formula	space group	system	functional	result	experiment
Pt<sub>4</sub>Tm<sub>5</sub>	Pnma	-	DFT-r2SCAN	electrons per atom (filled shells, Tm 5d) 2.0; band centre from the Fermi level (filled shells, Tm 5d) -2.96 eV; electrons per atom (filled shells, Pt 5d) 9.0; band centre from the Fermi level (filled shells, Pt 5d) -3.80 eV	-
GaV<sub>8</sub>	Fmmm	-	DFT-r2SCAN	reflectance (450 nm) 53 %; reflectance (550 nm) 54 %; reflectance (633 nm) 57 %; reflectance (650 nm) 58 %	-
Ag<sub>3</sub>O<sub>8</sub>C<sub>2</sub>	P2<sub>1</sub>/c	-	DFT-r2SCAN	gap slope with pressure 50.8 meV/GPa; calculated gap slope with log volume -2.00 eV; calculated least direct gap slope with log volume -0.78 eV; log moment slope with log volume -0.14; hydrostatic bulk modulus 39.3 GPa	-
Ti<sub>4</sub>AlN<sub>3</sub> MAX phase	-	-	DFT-r2SCAN	thermal expansion at 300 K (a) 7.3 ppm/K; thermal expansion at 300 K (b) 7.3 ppm/K; thermal expansion at 300 K (c) 7.0 ppm/K	linear thermal expansion coefficient 9.6 10⁻⁶/K (in the basal plane, 298 to 1370 K, high-temperature neutron diffraction), linear thermal expansion coefficient 8.8 10⁻⁶/K (along c, 298 to 1370 K, high-temperature neutron diffraction)
BaMgGa3	I-4m2	(100) surface, 9.0 Å film	DFT-HSE06	calculated band gap 0.00 eV	-
pyrochlore scandium disilicate	-	Sc-site La, 1-in-8 replacement	DFT-r2SCAN	substitution energy 1.61 eV	-
bismuth niobate	Cmc2<sub>1</sub>	-	DFT-r2SCAN	formation energy -2.33 eV per atom	-
dinickel phosphide	P-62m	-	DFT-r2SCAN	mean on site force constant (Ni) 127 N/m; mean on site force constant (P) 202 N/m	-